formula  symmetry  system  theory  result  expt.
MoCr2Si6  I4/mmm  no spin  DFT-PBE  V/N 12.5 A^3/atom  -
silica (SiO₂)  Ima2  +1.5% shear strain between [001] and [100]  DFT (LDA)  calculated band gap 6.45 eV  unstrained SiO2 (amorphous, fused silica): band gap = 8.7 eV
wurtzite cadmium selenide  -  -  PBE+D3(BJ)  hole effective mass (harmonic mean over directions) 0.190 m_0  hole mass = 0.6 m_e (density-of-states)
titanyl sulfate (TiO(SO₄))  P4/n  -  r2SCAN+rVV10  magnetic moment 0.00 μ_B/atom  -
Sc₂VN₃  P3̄m1  -  PET-MAD-S 1.6 (machine-learned potential)  bulk modulus K 244 GPa  -
matlockite-type SrFCl  P4/nmm  -  DFT-PBEsol  lowest optical-branch frequency at the BZ center (negative for an imaginary mode) 104.6 cm-1; directionally averaged lattice thermal conductivity κL at 300 K 2.983 W m-1 K-1; lattice thermal conductivity perpendicular to the c axis at 300 K 3.485 W m-1 K-1; κph ∥ c at 300 K 1.977 W m-1 K-1; mean κ_lat of the monoisotopic crystal at T = 300 K 3.002 W m-1 K-1  -
CaPd₃PbS₂  R3̄m  -  DFT (r2SCAN)  V/N 20.8 A^3/atom  -
Ba₄P₂O  Cmce  -  hybrid DFT (HSE06)  calculated band gap 1.62 eV  -
Na2V9O19  C2/m  -  DFT (r2SCAN)  highest spin magnetic moment among all atomic sites 1.330 μB  -
calcium fluoride (CaF₂)  Fm3̄m  -1% biaxial strain in the (111) plane  DFT-PBEsol  lowest optical-branch frequency at the BZ center (negative for an imaginary mode) 248.5 cm-1; directionally averaged lattice thermal conductivity κL at 300 K 10.20 W m-1 K-1; lattice thermal conductivity perpendicular to the c axis at 300 K 10.42 W m-1 K-1; κph ∥ c at 300 K 9.745 W m-1 K-1; mean κ_lat of the monoisotopic crystal at T = 300 K 10.25 W m-1 K-1  unstrained CaF2 (Fm-3m): thermal conductivity = 9.7 W/(m K) (Kodak Irtran 3), thermal conductivity = 9.7 W/(m K) (295 K, two-strip method), thermal conductivity = 10 W/(m K) (295 K)
Li2ZnTeSe  R3m  -  PBEsol's bands and phonons, by Fröhlich's formula  dimensionless Fröhlich electron–phonon coupling for the carrier type with the stronger coupling 0.9  -
Li₂MgSi  Fm3̄m  -  DFT (r2SCAN)  ΔHf -0.19 eV/atom  -
gallaborane (GaH₂(BH₄))  Cmcm  -  r2SCAN+D4  calculated band gap 4.01 eV  -
TiSiC₂  P4̄m2  -  PET-OMat-S (machine-learned potential)  ΔHf -0.04 eV/atom  -
rock-salt zirconium nitride  Fm3̄m  -  DFT-PBEsol  ρ(300 K) for 8 nm × 8 nm wire 17.1 μΩ-cm  -
Zn2Sn2P3As  C2  +2% biaxial strain in the (010) plane, other dimensions held  DFT-PBEsol  electron band mass 0.03 m_0  -
RbYBeF₆  P2₁/m  temperature: 300  Boltzmann equation in PET-MAD, on a structure that the potential relaxed and DFT didn't  orientationally averaged κph at T = 300 K from the BTE with MLIP force constants 2.18 W m-1 K-1; lattice thermal conductivity along the most conductive direction at 300 K from the Boltzmann transport equation with a machine-learned potential 2.86 W m-1 K-1; smallest principal value of the MLIP-based BTE lattice thermal conductivity tensor at 300 K 1.80 W m-1 K-1; lattice thermal conductivity anisotropy ratio κ_max/κ_min at 300 K (BTE, machine-learned potential) 1.59; κL,avg (300 K, isotopically pure, BTE, MLIP) 2.18 W m-1 K-1; MLIP-BTE average phonon linewidth normalized by frequency at 300 K 3.6 %  -
indium nitride (InN)  -  +2.4% biaxial strain in the (0001) plane  DFT-PBEsol  Debye characteristic temperature from elastic data 375.3 K  unstrained InN (P63mc): Debye temperature = 660 K (calorimetric, fit over narrow temperature range, heat capacity Debye fit)
Pa  I4/mmm  -  DFT (r2SCAN)  magnetic moment 0.00 μ_B/atom  -
Ru₃Pt  P6̄m2  -  DFT-PBEsol  lowest optical-branch frequency at the BZ center (negative for an imaginary mode) 86.04 cm-1; phonon-limited basal-plane resistivity at 300 K 8.623 μΩ-cm; c-axis resistivity due to electron-phonon scattering at 300 K 16.52 μΩ-cm; EPC constant λ 0.385; conduction-electron mean free path at 300 K 6.777 nm  -
Ge₃(BO₃)₄  I4̄3d  -  DFT (r2SCAN)  ΔHf -2.13 eV/atom  -
Cu₂MoSe₄  I4̄2m  -  DFT (r2SCAN)  magnetic moment 0.00 μ_B/atom  -
Zn₂AuGe  F4̄3m  -  DFT-PBEsol  average DOS within approximately ±0.2 eV of the Fermi level 0.462 states/eV per atom; mean carrier speed at the Fermi energy 9.659 10⁵ m/s  -
ScInAlN₃  C2/m  -  PET-OMAD-S (machine-learned potential)  polycrystalline shear wave velocity 4.512 km s⁻¹; Debye characteristic temperature from elastic data 675.8 K  -